triclinic rubidium chromium uranium oxide (Rb2Cr2UO10) in P-1 was studied in HSE06, where its computed bandgap equals 4.06 eV.

π-tin(II) sulfide was studied in HSE06, where its computed bandgap equals 1.94 eV. As measured, SnS (cubic, P213) has an optical gap of 1.74 eV (film, direct, chemical bath deposited).

Within HSE06, orthorhombic CuFeTeSe in Pmm2 is found to have a computed bandgap of 0.77 eV.

Na3V3O8 in P-3m1 was studied in r²SCAN, where its computed bandgap equals 0.63 eV.

orthorhombic magnesium tetraboride in Pnma was studied in HSE06, where its computed bandgap equals 0.67 eV.

orthorhombic LaTeI in Pmmn was studied in r²SCAN+rVV10, where its computed bandgap equals 2.23 eV.

Within r²SCAN+rVV10, the (100) surface of MgZrSb in P4/nmm (10.8 Å film) is found to have a computed bandgap of 0.00 eV.

Within HSE06, Sr-åkermanite (distrontium magnesium disilicate) is found to have a computed bandgap of 6.32 eV. When it is measured, the optical gap is 7.0 eV (roughly, between 10 K and room temperature, from the excitation spectra of Eu²⁺).

Within HSE06, triclinic Tl8Al4Si2Te3Se11 in P1 is found to have a computed bandgap of 1.87 eV.

orthorhombic lanthanum nickel palladium silicide (La3Ni2Pd2Si4) in Immm was studied in r²SCAN, where its computed bandgap equals 0.00 eV.

Within HSE06, monoclinic yttrium tungsten nitride (YWN3) in Pm is found to have a computed bandgap of 1.92 eV.

Within HSE06, cubic mercury zinc sulfide (HgZn3S4) in P-43m is found to have a computed bandgap of 2.35 eV.